[r2SCAN] Y3Cu8Zn3 in Immm: n(Y 4d) per atom summed over filled states = 2.4, occupied Y 4d band center relative to the Fermi level = -2.44 eV, n(Cu 3d) per atom summed over filled states = 9.7, occupied Cu 3d band center relative to the Fermi level = -3.18 eV, n(Zn 3d) per atom summed over filled states = 10, occupied Zn 3d band center relative to the Fermi level = -7.50 eV
[r2SCAN] Ag2Se in Cmcm: formation energy per atom = -0.08 eV/atom; vs lab value: Ag2Se (P212121): formation enthalpy = -43 kJ/mol (298 K, thermochemical tables)
[r2SCAN+rVV10] ordered RbI0.5Br1.5 in P42/nmc: calculated smallest direct band-gap energy Eg,dir = 1.69 eV, calculated Eg^SOC = 1.64 eV
[r2SCAN+rVV10] a-HfYOxNy (Hf:Y = 67:33, O:N = 72:28) (remark: a learned potential made the glass): harmonic specific heat at 100 K = 0.127 kJ/(kg K), harmonic specific heat at 150 K = 0.186 kJ/(kg K), harmonic specific heat at 200 K = 0.232 kJ/(kg K), harmonic specific heat at 250 K = 0.265 kJ/(kg K), harmonic specific heat at room temperature = 0.290 kJ/(kg K), harmonic specific heat at 400 K = 0.320 kJ/(kg K)
[r2SCAN+rVV10] ThGe(100) on barium zinc fluoride (010): smallest cross-interface atomic separation = 2.45 Å, interface dipole = 1.22 eV
[r2SCAN] CuPd2Mn in P4/mmm: calculated band gap = 0.00 eV
[r2SCAN + spin-orbit coupling] orthorhombic cadmium metastannate: valence-band spin splitting = 0.00 meV, VB spin-splitting coefficient α = 0.00 eV Å, SOC-induced conduction-band spin splitting = 0.00 meV, conduction band spin splitting parameter αc = 0.00 eV Å
[HSE06] WPaLi2O6 in P-1: calculated smallest direct band-gap energy Eg,dir = 1.24 eV
[r2SCAN] AlMn5 in Cmmm: real part of the relative permittivity at 633 nm = -0.43, ε2 at 633 nm = 20
[r2SCAN] AuPd2Mn in P4/mmm: (ρλ)_max (worst transport axis) = 13.5 ×10⁻¹⁶ Ω m², spin polarization P of the electric current = 40 %
[r2SCAN+rVV10] TaAu3Se4 in P-43m: net magnetization = 0.00 μ_B/atom
[PBEsol] In2OTe2 in I41md: formation energy per atom = -0.45 eV/atom
[r2SCAN + spin-orbit coupling] RuCa3LiO6 in R-3c: magnetic anisotropy constant K = -0.15 MJ/m³, MAE = -0.12 meV per magnetic atom
[r2SCAN+rVV10] SnIn2S in I-42d: relative change in cell parameter a (%) for a relative volume change of 1% = 0.36, axial strain εc (%) at a volume strain of 1% = 0.29
[r2SCAN] In5Ho3 in Cmcm: K0 = 65 GPa
[r2SCAN] Co2HfB2 in I4/mmm: mass density = 10.56 g cm⁻³, mean nearest-neighbour (NN) spacing = 2.136 Å, cell length a = 3.437 Å, c-axis length = 8.468 Å, ⟨d⟩ from the Hf site to its 16 NNs = 2.675 Å